Simulation summary

BaGa₂B₂O₇ [#63] by hybrid DFT (HSE06) => theoretical direct band gap 6.06 eV, theoretical band gap with SOC 6.03 eV
CuAu-ordered CuInS2 [P-4m2] by r²SCAN+SOC (remark: The undoped crystal's own electrons and holes change the coefficient by 10 μV/K or more up to 10¹⁹ per cm³ at 600 K and up to 10²⁰ at 900 K, and the second set's often at heavier doping and lower temperature too. Those values, of which some even have their sign reversed, hang on the gap, and on giving electrons and holes the same relaxation time. r2SCAN usually makes a gap too narrow. HSE06 gives these bands a gap of 1.12 eV) => Seebeck tensor component S_aa at 300 K without doping -381 uV/K, Seebeck tensor component S_aa at 600 K without doping -171 uV/K, Seebeck tensor component S_aa at 900 K without doping -107 uV/K, S_c (undoped, 300 K) -423 uV/K, S_c (undoped, 600 K) -202 uV/K, S_c (undoped, 900 K) -140 uV/K
orthorhombic WP₂, +2.4% [100]/[001] shear strain by TM => electronic density of states near the Fermi level (within about 0.2 eV) 0.181 states/eV per atom
C₇H₆N₄O₄ [#2] by r²SCAN+rVV10 shifted to the HSE06 gap => theoretical E_onset − E_g 0.06 eV, photon energy at which the direct absorption coefficient reaches 10 μm⁻¹ 2.18 eV, ideal solar conversion efficiency of a 0.5 micron thick PV cell without phonon-assisted absorption 18.7 %
GaSF [#160], free-standing 2D crystal, 1-layer slab by rVV10 => cleavage energy 0.52 J/m^2
Ac₂NTeF [#119] by r²SCAN+rVV10 => E_above_hull 0.0 meV per atom, cohesive energy 5.74 eV per atom, density 8.25 g/cm3, formation enthalpy with spin-orbit coupling -2.555 eV per atom
WMo₂O₈ [#164] by PBEsol+DMFT => maximum long-time d-shell magnetic moment in the paramagnetic phase 0.080 μ_B, maximum instantaneous local moment of a d shell 1.592 μ_B, quasiparticle mass enhancement 1.074
(1 1 0)-oriented Cs₂PdBi₂ surface [#63], outermost layer Cs, subsurface Bi and Cs, from the bulk band edges by r²SCAN+rVV10 => surface ionization potential (IP) 2.60 eV
MnFeAl₄ [#123] by DFT (r2SCAN) => heat of formation -0.23 eV per atom
TiHTeI [R3m] by r²SCAN+rVV10 shifted to the HSE06 gap => theoretical E_onset − E_g 0.52 eV, photon energy at which the direct absorption coefficient reaches 10 μm⁻¹ 2.13 eV, 589 nm absorption coefficient due to k-conserving transitions 8.8 per μm, ideal solar conversion efficiency of a 0.5 micron thick PV cell without phonon-assisted absorption 15.6 %
Lu₂ZnIn [#123] by rVV10 => electronic density of states near the Fermi level (within about 0.4 eV) 0.629 states/eV per atom
SrRh₂O₄ [#227] by DFT (r2SCAN) => compression modulus 167 GPa
ZrPd₂Zn [#194] by DFT (r2SCAN) => density 9.055 g/cm3, average nearest-neighbour interatomic distance 2.644 Å, unit-cell edge length a 4.278 Å, lattice constant c 8.549 Å, ⟨d_NN⟩ (Zn site, 6-fold coordination) 2.581 Å
Ba₂Ir₃PtSb₄ [#115] by DFT (r2SCAN) => Ba 5p orbital occupancy per atom 6.0, E_F-referenced center of mass of the occupied Ba 5p partial DOS -13.26 eV, Ir 5d orbital occupancy per atom 8.3, E_F-referenced center of mass of the occupied Ir 5d partial DOS -2.48 eV, Pt 5d orbital occupancy per atom 9.2, E_F-referenced center of mass of the occupied Pt 5d partial DOS -3.37 eV
CaGa₂SiPN₃ [#8] by SevenNet-0 (machine-learned potential) => volume 14.4 Å³ per atom
PtNiSi₄ [#166] by OFR2 => electronic density of states near the Fermi level (within about 0.2 eV) 0.314 states/eV per atom
Cu₂ZnPbS₂Se₂ [#42] by DFT (r2SCAN) => lowest ω_opt(Γ) (< 0 if imaginary) 59.74 cm⁻¹
Y₂Ag₃ [#43] by DFT (r2SCAN) => V_zz(Y) -2.93 ×10²¹ V/m², yttrium electric field gradient (EFG) asymmetry parameter 0.32
La₁₆TbIr₁₅O₄₈ [#2] by DFT (r2SCAN) (remark: 4f moments left out) => magnetic moment 0.00 μB/atom
cubic TaC, biaxial ε_∥ = +0.8%, (110) plane by DFT (r2SCAN) => electronic density of states near the Fermi level (within about 0.2 eV) 0.304 states/eV per atom, average Fermi velocity 9.839 10⁵ m/s, intraband plasma frequency ω_p (isotropic average) 8.354 eV, ρ_0λ averaged over transport directions 7.103 10⁻¹⁶ Ω m², E_strained − E_unstrained 2.809 meV per atom, mean in-plane stress (negative in compression) 5.171 GPa; vs measured: unstrained TaC (Fm-3m): plasma energy 7.9 eV (fit to optical phase data)
L12 TiRh₃ by vdW-DF3-opt2 => volume 13.9 Å³ per atom; vs measured: volume 13.96 Å³/atom (diffraction)
YSeF [#187] by DFT (r2SCAN) => in-plane electron effective mass m*_ab 0.34 m0, electron mass parallel to the c-axis 0.36 m0
Zr₃SiC [#63] by DFT (r2SCAN) => elastic constant C11 251 GPa, elastic constant C12 120 GPa, elastic constant C13 101 GPa, elastic constant C22 218 GPa, elastic constant C23 93.7 GPa, elastic constant C33 316 GPa
SiGe, H interstitial migration, ordered zinc-blende, q=-1 by RPA+ on HSE06's orbitals => migration barrier in all three dimensions 0.89 eV